Computed values

crystal, space group, system, method, remark, result, lab value
amorphous tin indium zinc oxide (Sn0.68In0.21Zn0.11O1.785), -, -, r2SCAN meta-GGA, a learned potential made the glass, static dielectric constant 15.228, -
Na3MoO4Cl, "P4/nmm, No. 129", -, rev-vdW-DF2, -, formation energy -2.14 eV/atom, -
Sr4TiRuO8, "Cmmm, No. 65", -, r2SCAN meta-GGA, -, net magnetic moment 0.00 μB/atom, -
BaAu2Te2, "P-3m1, No. 164", -, optPBE-vdW, -, volume 32.7 Å³/atom, -
NaTl, Cmcm, -, r2SCAN meta-GGA, -, field gradient Vzz (Na) -0.33 ×10²¹ V/m²; field gradient's asymmetry (Na) 0.81; quadrupole coupling size (Na) 0.834 MHz; highest NQR line (Na) 0.460 MHz, -
Al2SSe2, "Imm2, No. 44", -, vdW-DF-cx, doubtful: it includes the strain energy of another functional's geometry, formation energy -0.97 eV/atom, -
Sc5Cu4Al, P4/mmm, -, r2SCAN meta-GGA, -, shear modulus 44.7 GPa; Young's modulus 115 GPa; Poisson ratio 0.29; density 4.81 g/cm³; hydrostatic bulk modulus 92.5 GPa; universal anisotropy index 0.70, -
Rh2NbGe, I4/mmm, -, r2SCAN meta-GGA, -, shear modulus 61.1 GPa; Young's modulus 169 GPa; Poisson ratio 0.38; density 10.5 g/cm³; hydrostatic bulk modulus 233 GPa; universal anisotropy index 2.0, -
NaNpTiO5, "C2/c, No. 15", -, r2SCAN meta-GGA, -, calculated band gap 0.79 eV, -
InSb3Se6, R3m, -, HSE06 hybrid DFT, -, calculated least direct gap 0.54 eV; calculated band gap with spin-orbit coupling 0.42 eV, -
Li2CuPuCl8, P-1, -, r²SCAN+rVV10, -, nearest neighbours (Cu–Cl) 2.30 Å; nearest neighbours (Li–Cl) 2.44 Å; nearest neighbours (Pu–Cl) 2.57 Å, -
La2Ag3In, "Fmmm, No. 69", -, r2SCAN meta-GGA, -, states at the Fermi level 0.75 per eV per atom, -
C24H22O4, "P-1, No. 2", -, r²SCAN+rVV10, -, bulk modulus 15 GPa, -
AgZn2AlSe4, "I-42m, No. 121", -, r²SCAN + spin-orbit coupling, -, "undoped Seebeck coefficient (a, 900 K) -743 μV/K; undoped Seebeck coefficient (c, 900 K) -731 μV/K", -
Ca2MnIr3Ge4, "P-4m2, No. 115", "neutral Ge vacancy defect (v_{Ge}), 1d site (0, 0, 0.5), under Ge-rich conditions", r2SCAN meta-GGA, -, formation energy 1.54 eV, -
SrZn2AlGe, I4mm, -, DFT (PBEsol), -, lowest optical phonon at the zone centre (negative if imaginary) 70.24 cm⁻¹; resistivity from phonons at 300 K (in the basal plane) 13.20 μΩ cm; resistivity from phonons at 300 K (along c) 31.74 μΩ cm; electron-phonon coupling constant λ 0.292; electrons' mean free path at 300 K 13.23 nm, -
Nb5Se4(100) on top of GaF3(10-14), -, -, r²SCAN+rVV10, -, shortest distance across 2.25 Å; interface dipole -2.33 eV, -
Sb2S2Se, "R-3m, No. 166", -0.75% (0001) biaxial strain, PBE0-1/3, -, calculated band gap 1.91 eV, "Sb2S2Se (alloy, Pnma): band gap = 1.42 eV (film, optical transmission)"
Pb2SeO4F2, "C2/c, No. 15", -, DFT (PBEsol), -, bulk modulus 66 GPa, -
WCr4Ir, F-43m, -, r2SCAN meta-GGA, -, largest spin moment within a sphere 0.30 μB; mean spin splitting in the top 1 eV of filled states 0.055 eV; mean spin splitting in the bottom 1 eV of empty states 0.089 eV; largest spin polarisation of a current 15 %, -
Bi4Se2S, "R-3m, No. 166", P = 1.5 GPa, DFT-LDA, -, calculated band gap 0.00 eV, -
La6RuGa2, "P-62m, No. 189", -, r2SCAN meta-GGA, -, mean Bader basin volume (La) 27.1 Å³; mean Bader basin volume (Ru) 32.1 Å³; mean Bader basin volume (Ga) 33.7 Å³, -
RaSr2O3, "P-3m1, No. 164", -, r²SCAN + spin-orbit coupling, -, valence split off energy 0.35 eV; valence spin splitting 0.00 meV; valence spin splitting coefficient α 0.00 eV Å; conduction spin splitting 0.00 meV; conduction spin splitting coefficient α 0.00 eV Å, -
TiPdAgAl, F-43m, -, r2SCAN meta-GGA, -, volume 15.6 Å³/atom, -